H has an electron affinity of 73 kJ/mol. He has no positive electron affinity: its atomic anion is unbound.